- monoclinic Ca3Fe3(AsO4)4 (P2_1/c, monoclinic): HSE06 calculated minimum direct band gap 3.06 eV
- β′-molybdenum trioxide: HSE06 calculated minimum direct band gap 2.83 eV, bandgap calculated with spin–orbit coupling (SOC) 2.82 eV; vs observed: MoO3 (orthorhombic alpha-MoO3, Pnma): smallest direct gap 3.2 eV (nanostructure, diffuse reflectance spectroscopy), band gap 3.2 eV
- hexagonal silicon pyrophosphate (SiP2O7) (P6_3/m, hexagonal): HSE06 calculated minimum direct band gap 8.19 eV
- tetragonal CuAl2AsSe2 (I-4m2, tetragonal): r2SCAN calculated minimum direct band gap 1.15 eV
- zircon-type NbBO4: HSE06 calculated minimum direct band gap 4.31 eV
- orthorhombic CrVO4 (Cmcm): HSE06 calculated minimum direct band gap 4.13 eV, density 4.01 g/cm3, energy above the convex hull of competing phases 12 meV atom⁻¹
- tetragonal zirconium titanium tin oxide ZrTiSnO6 (P4_2nm, tetragonal): HSE06 calculated minimum direct band gap 3.70 eV, bandgap calculated with spin–orbit coupling (SOC) 3.70 eV, calculated lowest direct bandgap including spin-orbit interaction 3.70 eV
- rhombohedral Ni2FeTi3(PO4)6 (R3, rhombohedral): HSE06 calculated minimum direct band gap 0.97 eV
- NaCoPO4 (P21/c): HSE06 calculated minimum direct band gap 5.05 eV
- triclinic C9H12Cl2N4 (P-1, triclinic): HSE06 calculated minimum direct band gap 4.66 eV, bandgap calculated with spin–orbit coupling (SOC) 4.66 eV
- filled skutterudite ThFe4P12: GW (G0W0 from r²SCAN) calculated minimum direct band gap 0.97 eV, spectral weight of the quasiparticle peak at the CBM 0.74, bandgap calculated with spin–orbit coupling (SOC) 0.96 eV, calculated lowest direct bandgap including spin-orbit interaction 0.96 eV
- monoclinic AgAl2O2(AsO4) (C2/c, monoclinic): HSE06 calculated minimum direct band gap 4.04 eV, bandgap calculated with spin–orbit coupling (SOC) 3.94 eV
- rhombohedral ordered Ga1.5Al0.5O3 (R3, rhombohedral): HSE06 calculated minimum direct band gap 5.45 eV; vs observed: Ga1.5Al0.5O3 (alloy, monoclinic beta, C2/m): band gap 5.15 eV (film, XPS energy loss onset)
- Cs2Np2ZrSe6 (C2/m): r²SCAN+rVV10 calculated minimum direct band gap 0.69 eV
- KCuIn2S4 (R3m): HSE06 calculated minimum direct band gap 1.54 eV, bandgap calculated with spin–orbit coupling (SOC) 1.31 eV
- orthorhombic potassium niobium sulfide K3NbS4 (Pnma, orthorhombic): HSE06 calculated minimum direct band gap 3.31 eV, bandgap calculated with spin–orbit coupling (SOC) 3.31 eV
- tetragonal Cr2SiO6 (P4_2/mnm, tetragonal): HSE06 calculated minimum direct band gap 1.28 eV, density 4.82 g/cm3, energy above the convex hull of competing phases 137 meV atom⁻¹
- monoclinic thallium barium niobium oxide Tl2BaNb2O7 (C2/m, monoclinic): HSE06 calculated minimum direct band gap 3.45 eV, bandgap calculated with spin–orbit coupling (SOC) 2.59 eV, calculated lowest direct bandgap including spin-orbit interaction 3.43 eV
- rhombohedral calcium zirconium borate (CaZr(BO3)2) (R-3, rhombohedral): HSE06 calculated minimum direct band gap 6.29 eV, bandgap calculated with spin–orbit coupling (SOC) 6.29 eV
- monoclinic silver neptunium bromide AgNpBr6 (C2/m, monoclinic): HSE06 calculated minimum direct band gap 1.14 eV
- Ca3Si3O8(OH)2 (P-1): HSE06 calculated minimum direct band gap 6.76 eV, bandgap calculated with spin–orbit coupling (SOC) 6.63 eV
- tetragonal LiBePS4 (I-4, tetragonal): HSE06 calculated minimum direct band gap 4.10 eV
- MnSiO3 (Pbcn): HSE06 calculated minimum direct band gap 4.23 eV
- monoclinic cadmium thallium antimonide Cd3Tl2Sb3 (C2/m, monoclinic): r²SCAN+rVV10 calculated minimum direct band gap 0.41 eV, bandgap calculated with spin–orbit coupling (SOC) 0.09 eV